Computed values

formula	space group	functional	result	measured
Ni2Pd8Zn	C2/m	r2SCAN meta-GGA	energy above hull 26 meV/atom; cohesive energy 4.08 eV/atom; states at Fermi level 0.77 per eV per atom; unenhanced Sommerfeld coefficient 19.9 mJ/(mol K²); density 11.02 g/cm³	-
Rb3UF7	Cm	r2SCAN+U	vibrational entropy (50 K) 62 J/(mol K); vibrational entropy (100 K) 152 J/(mol K); vibrational entropy (200 K) 290 J/(mol K); vibrational entropy (298 K) 387 J/(mol K); vibrational entropy (600 K) 570 J/(mol K); vibrational entropy (1000 K) 708 J/(mol K)	-
spinel In2MgO4	-	a learned potential, harmonic, on a structure that the potential relaxed and DFT didn't	ratio of the lowest phonon gap's upper edge to its lower (1 if there is no gap) by a learned potential 1; zero-point energy by a learned potential 65.5 meV per atom; vibrational entropy at 298 K by a learned potential 128.1 J/(mol K)	-
Cu2Na2S4Zr	No. 12	r2SCAN meta-GGA	isochoric heat capacity (50 K) 62.1 J/(mol K); isochoric heat capacity (100 K) 135.0 J/(mol K); isochoric heat capacity (200 K) 192.6 J/(mol K); isochoric heat capacity (298 K) 208.8 J/(mol K); isochoric heat capacity (600 K) 220.5 J/(mol K); isochoric heat capacity (1000 K) 223.2 J/(mol K)	-
Al(OH)2Br·2H2O	C2/c	r2SCAN+rVV10	vibrational entropy (50 K) 19 J/(mol K); vibrational entropy (100 K) 52 J/(mol K); vibrational entropy (200 K) 115 J/(mol K); vibrational entropy (298 K) 172 J/(mol K); vibrational entropy (600 K) 306 J/(mol K); vibrational entropy (1000 K) 422 J/(mol K)	-
BaCoCuO5Y	No. 99	r2SCAN+U	isochoric heat capacity (50 K) 31.5 J/(mol K); isochoric heat capacity (100 K) 85.5 J/(mol K); isochoric heat capacity (200 K) 154.8 J/(mol K); isochoric heat capacity (298 K) 185.4 J/(mol K); isochoric heat capacity (600 K) 213.3 J/(mol K); isochoric heat capacity (1000 K) 220.5 J/(mol K)	-
BiPd5Zn	No. 123	PBEsol+DMFT	electronic heat capacity coefficient γ 4.494 mJ/(mol K²)	-
ZnInSn2	P4/mmm	r2SCAN meta-GGA	energy above hull 185 meV/atom; cohesive energy 2.42 eV/atom; states at Fermi level 0.47 per eV per atom; unenhanced Sommerfeld coefficient 4.40 mJ/(mol K²); density 7.19 g/cm³; formation energy with spin-orbit coupling 0.184 eV/atom	-
zinc-blende GaN	-	r2SCAN meta-GGA	vibrational entropy (50 K) 1.2 J/(mol K); vibrational entropy (100 K) 6.6 J/(mol K); vibrational entropy (200 K) 19.8 J/(mol K); vibrational entropy (298 K) 32.0 J/(mol K); vibrational entropy (600 K) 60.4 J/(mol K); vibrational entropy (1000 K) 84.2 J/(mol K)	GaN (P63mc): standard entropy 36.4 J/(mol K) (at 298 K, by low-temperature heat-capacity calorimetry)
CaGeIr2Ti	No. 119	PBEsol+DMFT	electronic heat capacity coefficient γ 9.095 mJ/(mol K²)	-
Rb2LiAsO4	Cmc21	r2SCAN meta-GGA	vibrational entropy (50 K) 31.2 J/(mol K); vibrational entropy (100 K) 80.8 J/(mol K); vibrational entropy (200 K) 158.4 J/(mol K); vibrational entropy (298 K) 216.0 J/(mol K); vibrational entropy (600 K) 336.8 J/(mol K); vibrational entropy (1000 K) 433.6 J/(mol K)	-
Ca2GaSn	P21/m	r2SCAN meta-GGA	energy above hull 23 meV/atom; cohesive energy 3.24 eV/atom; states at Fermi level 0.36 per eV per atom; unenhanced Sommerfeld coefficient 3.40 mJ/(mol K²); density 3.94 g/cm³; formation energy with spin-orbit coupling -0.679 eV/atom	-